DFT results

[DFT (LDA)] LaIr₂Ge₂ [P4/nmm, tetragonal]: density of states within about 0.4 eV of the Fermi energy = 0.540 states/eV per atom
[r2SCAN+rVV10] hexagonal NbN(101̄1) on a Cs₂S₃(010) substrate: shortest film–substrate distance = 2.39 Å, interfacial dipole energy = 2.21 eV
[DFT (r2SCAN)] Na₂SrSnI₆ [R3, rhombohedral]: volume per atom = 41.5 Å3/atom
[r2SCAN+rVV10] LaY₂Se₃ [P3̄m1, trigonal]: unscreened plasma frequency = 5.17 eV, rms band velocity at the Fermi level = 6.92 ×10⁵ m/s, product of resistivity and mean free path = 14.2 ×10⁻¹⁶ Ω m², lowest plasma frequency ωp = 5.00 eV, largest principal value of ωp = 5.49 eV, resistivity–mean free path product along the best axis = 12.8 ×10⁻¹⁶ Ω m²
[MACE-MPA-0 (machine-learned potential)] SnGe₂O₆ [Ima2, orthorhombic]: volume per atom = 15.3 Å3/atom
[a fit to the RPA's screening (on r2SCAN's bands)] YIn11N12 [Cm]: screening parameter μ = 1.30 Å⁻¹
[r2SCAN+U and HSE06] Mg₂VO₃ [Immm, orthorhombic]: ωLO,max = 702 1/cm
[HSE06+BSE] C₈H₁₆N₂O₈S₂ [P1̄, triclinic]: Eb^exc of the direct-exciton ground state = 2.931 eV
[r2SCAN+rVV10 shifted to the HSE06 gap] Mg₂TeSe [R3m, rhombohedral]: calculated onset–gap separation (E_onset − E_gap) = 0.53 eV, direct optical absorption onset E_onset at 10 μm⁻¹ = 4.44 eV, direct contribution to the absorption coefficient at 589 nm = 0.00 per μm, ideal solar cell efficiency for a 0.5 μm thick absorber with direct absorption only = 5.4 %
[DFT (r2SCAN)] TmVO4 [I41/amd], (101) surface, ending in Tm over 2 O, from the bulk band edges (remark: 4f levels left out): surface IP = 6.24 eV
[r2SCAN+rVV10 with HSE06 band edges] 1L-ZrS₃/1L-MgAl₂Se₄: CBO (ZrS₃ − MgAl₂Se₄) = -1.28 eV
[r2SCAN+rVV10] Pt [Fm-3m], +3% uniaxial strain along [111]: density of states within about 0.2 eV of the Fermi energy = 1.688 states/eV per atom, mean Fermi speed = 4.385 10⁵ m/s, Drude ħω_p (rms average over x, y and z) = 8.956 eV, in-plane Drude plasma frequency = 9.239 eV, intraband plasma energy for polarisation parallel to the c axis = 8.361 eV, orientation-averaged ρλ product = 3.691 10⁻¹⁶ Ω m² [experiment: unstrained Pt (Fm-3m): plasma energy 6.6 eV (300 K, infrared Drude fit), plasma energy 5.15 eV (Drude fit by eye to infrared optical constants)]